First-principles data

Compound & Space group & Case & experiment & Method & Calculated band gap [eV] \\
\hline
BaC$_2$O$_6$Sr & C2/c, #15 & - & - & hybrid DFT (HSE06) & 6.7 \\
xenon (Xe) & Im$\bar{3}$m, #229 & - & Xe (Fm-3m): band gap = 9.28 eV (experimental value quoted from Haensel et al.) & DFT (LDA) & 5.8 \\
perovskite gadolinium scandate & - & - & - & hybrid DFT (HSE06) & 6.2 \\
In$_3$SbSe$_3$ & Pnma, #62 & - & - & hybrid DFT (HSE06) & 1.1 \\
IrZr$_2$ & I4/mcm, #140 & +3% shear, axes [100] and [001] & unstrained IrZr2 (I4/mcm): band gap = 0 eV (a metal, no gap) & DFT (PBEsol) & 0.0 \\
NaIn3As2S2 & P-4m2 & - & - & hybrid DFT (HSE06) & 1.2 \\
C$_4$Se$_6$ & P2$_1$/c, #14 & external pressure of 4 GPa & - & DFT (LDA) & 0.9 \\
Cl$_2$FN$_3$Sr$_6$ & P$\bar{3}$m1, #164 & - & - & hybrid DFT (HSE06) & 2.8 \\